Calculated properties

crystal & space group & system & method & mean atomic volume [Å3/atom] & measured \\
\hline
Rb$_{4}$IrO$_{4}$ & C2/m, monoclinic & - & DFT-r2SCAN & 21.4 & - \\
Sc$_{8}$PtCu$_{2}$ & C2/m, monoclinic & - & DFT-r2SCAN & 20.5 & - \\
BaPd$_{2}$Zn$_{2}$ & Fddd, orthorhombic & - & DFT-r2SCAN & 22.4 & - \\
BaZnSb$_{2}$O$_{5}$ & Pbcm, orthorhombic & - & DFT-r2SCAN & 20.1 & - \\
HgCdSe$_{2}$ & Cm, monoclinic & - & r2SCAN+rVV10 & 28.7 & - \\
HfV$_{2}$H$_{4}$ & I4$_{1}$/a, tetragonal & - & DFT-r2SCAN & 8.1 & - \\
Sc$_{4}$MgZn$_{5}$ & P4/mmm, tetragonal & - & DFT-r2SCAN & 18.2 & - \\
Cs$_{2}$NaGdI$_{6}$ & Fm$\bar{3}$m, cubic & - & r2SCAN+rVV10 & 44.9 & - \\
NiSi$_{2}$ & Fm$\bar{3}$m, cubic & (001)-plane biaxial strain: -1% & DFT-HSE06 & 12.9 & unstrained NiSi2 (Fm-3m): volume 13.17 Å³/atom (diffraction) \\
TaPt8 & I4/mmm & - & r2SCAN-L & 15.8 & - \\
BaNi$_{3}$As$_{2}$ & C2/m, monoclinic & - & DFT-r2SCAN & 18.0 & - \\
Mg$_{5}$SSe$_{4}$ & Immm, orthorhombic & +3.6% [010] uniaxial strain & DFT-PBEsol & 20.1 & - \\
Ti$_{2}$SnS$_{3}$Se$_{3}$ & P3m1, trigonal & -1% [1$\bar{1}$00] uniaxial strain & r2SCAN+rVV10 & 21.9 & - \\
CaPuCl$_{6}$ & R$\bar{3}$, rhombohedral & - & r2SCAN+rVV10 & 28.0 & - \\
MnCoGa & I4mm, tetragonal & - & PET-OMat-S (machine-learned potential) & 12.8 & - \\
Sc$_{2}$CoSi$_{2}$ & Pbam, orthorhombic & - & DFT-r2SCAN & 15.8 & - \\
Ti$_{2}$CGe MAX phase & - & (10$\bar{1}$0)-plane biaxial strain: +1.5% & HSE03 & 13.4 & - \\
TlAgMoCl$_{6}$ & P2$_{1}$, monoclinic & - & r2SCAN+U+rVV10 & 25.6 & - \\
NaAg3Cl2I2 & C2 & - & DFT-PBEsol & 30.2 & - \\
YAgPb & P-62m & - & DFT-r2SCAN & 24.6 & - \\
ScSbS & P4/nmm, tetragonal & +1.5% [001] uniaxial strain & DFT-r2SCAN & 22.1 & - \\
CoNiGe$_{2}$Si$_{2}$ & R$\bar{3}$m, rhombohedral & - & DFT-PBEsol & 13.7 & - \\
Mg$_{7}$Si$_{4}$O$_{14}$(OH)$_{2}$ & C2, monoclinic & - & BEEF-vdW & 9.7 & Mg7Si4O14(OH)2 (Pmma): volume 9.28 Å³/atom (diffraction) \\
InNp$_{2}$Cl$_{8}$ & C2/m, monoclinic & - & r2SCAN+rVV10 & 25.2 & - \\
CsPOS$_{2}$ & Immm, orthorhombic & - & r2SCAN+rVV10 & 28.6 & - \\
HgIn$_{2}$S$_{4}$ & R$\bar{3}$m, rhombohedral & - & HSE06+D3 & 24.0 & HgIn2S4 (Fd-3m): volume 22.57 Å³/atom (diffraction) \\
BaCa2MnPHF4 & R3m & - & DFT-r2SCAN & 17.3 & - \\
NbGeW$_{2}$Si$_{2}$ & Amm2, orthorhombic & - & PET-OMAD-S (machine-learned potential) & 14.9 & - \\
Ag7Au2Al2 & C2/m & - & DFT-r2SCAN & 17.2 & - \\
Mo$_{6}$AlSi & Pm$\bar{3}$, cubic & - & DFT-r2SCAN & 14.8 & - \\
SiGe4 & R-3m & at 4.5 GPa & DFT-r2SCAN & 21.1 & - \\
SnSiO$_{4}$ & I$\bar{4}$, tetragonal & - & DFT-HSE06 & 18.4 & - \\